Na2CuP in Cmcm, temperature: 300
functional: Boltzmann equation in r2SCAN
Tr(κL)/3 at 300 K from DFT (r2SCAN) and the Boltzmann transport equation: 3.04 W/(m·K)
lattice thermal conductivity along the least conductive direction at 300 K (r2SCAN): 2.46 W/(m·K)
r2SCAN anisotropy ratio (max/min) of the lattice thermal conductivity κL at 300 K: 1.6
mean fractional phonon linewidth ⟨Γ/ω⟩ at T = 300 K from r²SCAN: 2.6 %
off-diagonal fraction κOD/κL at 300 K (BTE, r2SCAN): 7 %

Ca3Co(CN)3 in P6_3/m, temperature: 300
functional: Boltzmann equation in r2SCAN
Tr(κL)/3 at 300 K from DFT (r2SCAN) and the Boltzmann transport equation: 2.07 W/(m·K)

silver indium telluride (AgIn5Te8) in P-42m
functional: Boltzmann equation in r2SCAN+rVV10
Tr(κL)/3 at 300 K from DFT (r2SCAN) and the Boltzmann transport equation: 1.80 W/(m·K)
lowest principal lattice thermal conductivity at 300 K from the phonon Boltzmann equation with r2SCAN force constants: 1.07 W/(m·K)
max-to-min anisotropy ratio of the phonon thermal conductivity at 300 K from r²SCAN BTE calculations: 2.02
expt.: thermal conductivity 1.08 W/(m K) (polycrystal, 295 K, laser flash)

Ca3As2P in P-62m
functional: Boltzmann equation in r2SCAN+rVV10
Tr(κL)/3 at 300 K from DFT (r2SCAN) and the Boltzmann transport equation: 4.74 W/(m·K)

Sm2SiO4Te in Pbcm, temperature: 300
functional: Boltzmann equation in r2SCAN
Tr(κL)/3 at 300 K from DFT (r2SCAN) and the Boltzmann transport equation: 2.66 W/(m·K)
lattice thermal conductivity along the least conductive direction at 300 K (r2SCAN): 1.99 W/(m·K)
r2SCAN anisotropy ratio (max/min) of the lattice thermal conductivity κL at 300 K: 1.7
mean fractional phonon linewidth ⟨Γ/ω⟩ at T = 300 K from r²SCAN: 1.7 %
off-diagonal fraction κOD/κL at 300 K (BTE, r2SCAN): 9 %